First-principles data

rVV10 gives Ga2NiS4 [C2/m] a cell length a of 6.362 Å, a lattice constant b of 3.670 Å, a lattice parameter c of 12.07 Å, a crystallographic density D_x of 3.848 g/cm³, an average nearest-neighbor distance of 2.304 Å and a conventional unit cell angle β of 90.05 degrees. HSE gives SbAlO3 [R3m] a cell length a of 5.383 Å, a lattice parameter c of 6.785 Å, a crystallographic density D_x of 5.756 g/cm³ and an average nearest-neighbor distance of 1.886 Å. GGA-PBE gives CuNi4Pr4As8 [Amm2] a cell length a of 5.842 Å, a lattice constant b of 5.842 Å and a lattice parameter c of 19.33 Å. GGA-PBE predicts that LuLa3Se6 [Pnnm] has a cell length a of 14.773 Å and a lattice constant b of 17.792 Å. Experimentally, it has a = 14.62, b = 17.574, c = 4.154 Å (single crystal, 193 K, single-crystal X-ray diffraction, on the paper's own axes). r²SCAN predicts that ZnPdMgSr [R3m] has a cell length a of 4.571 Å and a lattice parameter c of 16.23 Å. r²SCAN gives Pb substituting for Sn in La3Sn4Bi [I4/mcm] (1 in 16) a cell length a of 8.789 Å, a lattice parameter c of 12.67 Å, a mean dopant-site bond length (CN = 9) of 3.385 Å and a per-atom volume change ΔV/V_0 of 0.300 %. r²SCAN gives SnCa2Te3 [P-3m1] a cell length a of 4.515 Å, a lattice parameter c of 11.13 Å, a crystallographic density D_x of 4.914 g/cm³ and an average nearest-neighbor distance of 3.196 Å. r²SCAN predicts that KRbS5 [Cm] (at 1.5 GPa) has a cell length a of 8.641 Å, a lattice constant b of 8.528 Å, a lattice parameter c of 6.475 Å, a crystallographic density D_x of 2.469 g/cm³, an average nearest-neighbor distance of 2.372 Å and a shortest Rb–X distance (X in the first shell) of 3.257 Å. r²SCAN gives cadmium substituting for indium (Cd_In) in GaIn2BSb4 [Pmm2] (1 in 8) a cell length a of 4.241 Å, a lattice constant b of 8.580 Å, a lattice parameter c of 6.309 Å, a mean dopant-site bond length (CN = 4) of 2.763 Å and a per-atom volume change ΔV/V_0 of -0.571 %. r²SCAN predicts that NbK2Cl2Br4 [C2/m] has a cell length a of 12.27 Å, a lattice constant b of 7.435 Å, a lattice parameter c of 7.547 Å, a crystallographic density D_x of 3.424 g/cm³, an average nearest-neighbor distance of 2.667 Å and a conventional unit cell angle β of 127.7 degrees. HSE gives ZnGePAs [Cc] a cell length a of 7.901 Å, a lattice constant b of 7.902 Å, a lattice parameter c of 6.736 Å, a crystallographic density D_x of 4.733 g/cm³, an average nearest-neighbor distance of 2.372 Å and a conventional unit cell angle β of 125.5 degrees. r²SCAN gives silicon substituting for germanium (Si_Ge) (10-fold site) in Fe6ScGe4 [R-3m] (1 in 16) (remark: not the ground state) a cell length a of 5.081 Å, a lattice parameter c of 20.13 Å, a mean dopant-site bond length (CN = 10) of 2.539 Å and a per-atom volume change ΔV/V_0 of -0.505 %. r2SCAN+D3(BJ) gives C28H16N2 [C2/c] a cell length a of 10.87 Å, a lattice constant b of 23.83 Å, a lattice parameter c of 7.126 Å, a crystallographic density D_x of 1.381 g/cm³, an average nearest-neighbor distance of 1.162 Å and a conventional unit cell angle β of 97.46 degrees. As measured, C28H16N2 (C2/c) has a = 11.053, b = 23.965, c = 7.263 Å (190 K, on the paper's own axes). r²SCAN gives Ir3Hf [Pm-3m] a cell length a of 3.942 Å, a crystallographic density D_x of 20.47 g/cm³, an average nearest-neighbor distance of 2.787 Å, a shortest Hf–X distance (X in the first shell) of 2.787 Å and a d_max from Hf to its first coordination shell of 2.787 Å. In experiments on it, a = 3.933 Å. r²SCAN predicts that B2CSe [I-42d] (at 5 GPa) has a cell length a of 4.285 Å, a lattice parameter c of 8.377 Å, a crystallographic density D_x of 4.863 g/cm³, an average nearest-neighbor distance of 1.761 Å and an average nearest-neighbor distance at the 4-coordinate Se site of 2.075 Å. r²SCAN predicts that RbCl2F [P4/mmm] has a cell length a of 3.950 Å, a lattice parameter c of 6.913 Å, a crystallographic density D_x of 2.700 g/cm³ and an average nearest-neighbor distance of 2.338 Å.